r2SCAN+U+rVV10 run on CsBiMnCl6 (P312) finished: formation energy = -1.58 eV per atom
r2SCAN+rVV10 run on La₅Ga₂Bi₂ (#64) finished: formation energy = -0.89 eV per atom
r2SCAN run on MgSc₂S₄ (#12) finished: formation energy = -2.03 eV per atom
AM05 run on RaSe2 (C2/c) finished: formation energy = -1.31 eV per atom
PBEsol run on Pb₃STe₂ (#71) finished: formation energy = -0.40 eV per atom
MACE-MPA-0 (machine-learned potential) run on K₂S₂O₅ (#11) finished: formation energy = -1.74 eV per atom [experimental value: formation enthalpy -362.6 kcal/mol (298 K)]
r2SCAN+rVV10 run on SnS₂ (#72) finished: formation energy = -0.36 eV per atom [experimental value: SnS2 (P-3m1): formation enthalpy -167 kJ/mol (298 K)]
r2SCAN+rVV10 run on W₂VSe₄Te₂ (#156) finished: formation energy = -0.49 eV per atom
PBEsol run on PtCuAl (#164) finished: formation energy = -0.63 eV per atom
TPSS run on BeO₂ (#205) (remark: doubtful: it includes the strain energy of another functional's geometry) finished: formation energy = -1.46 eV per atom
vdW-DF3-opt2 run on NaBaBi (#129) finished: formation energy = -0.81 eV per atom
r2SCAN run on Au4GaGe (P2/m) finished: formation energy = 0.01 eV per atom
r2SCAN+rVV10 run on AlHS (#58) finished: formation energy = -0.69 eV per atom
r2SCAN run on Ti₅CoGa₄ (#123) finished: formation energy = -0.47 eV per atom
HSE06 run on RhCoZnAl (#216) (remark: doubtful: it includes the strain energy of another functional's geometry) finished: formation energy = -0.53 eV per atom
PET-OMAD-S (machine-learned potential) run on HgInGa₄Se₈ (#111) finished: formation energy = -0.49 eV per atom
r2SCAN+rVV10 run on C₁₃H₁₄O₃S (#2) finished: formation energy = -0.24 eV per atom
r2SCAN run on Pt₃CuAl (#63) finished: formation energy = -0.63 eV per atom
r2SCAN run on Sr₂Pt₄AuGe₃ (#115) finished: formation energy = -0.76 eV per atom
r2SCAN run on CmSb₅O₁₂ (#166) finished: formation energy = -1.82 eV per atom
PET-OMat-S (machine-learned potential) run on Zr₂CuGe₄ (#63) finished: formation energy = -0.54 eV per atom
r2SCAN+rVV10 run on C₁₆H₁₁Cl₂CuN₃O₂ (#2) finished: formation energy = -0.15 eV per atom
r2SCAN+rVV10 run on CaTiSb2 (R-3m) finished: formation energy = -0.81 eV per atom
HSE06 run on HgMg₂SeTe₂ (#21) finished: formation energy = -0.77 eV per atom
r2SCAN+rVV10 run on ordered Ba₀.₅Sr₀.₅AgP (#164) finished: formation energy = -0.89 eV per atom
r2SCAN run on AgAl₃As₂Te₂ (#115) finished: formation energy = -0.50 eV per atom
r2SCAN run on HgCd₂STe₂ (#8) finished: formation energy = -0.47 eV per atom
PBEsol run on Ti2Au2CuZnAl2 (P-4m2) finished: formation energy = -0.35 eV per atom
MACE-MPA-0 (machine-learned potential) run on TiGe (#62) finished: formation energy = -0.59 eV per atom
PBE+D3 run on Ni₃TeO₆ (#146) (remark: D3 may have made this false) finished: formation energy = -0.83 eV per atom [experimental value: formation enthalpy -1265 kJ/mol (powder, 298 K, transpiration vapour pressure)]
r2SCAN run on La6Fe (Pnma) finished: formation energy = 0.10 eV per atom
r2SCAN run on Er₅Pt₂Bi (#140) finished: formation energy = -1.06 eV per atom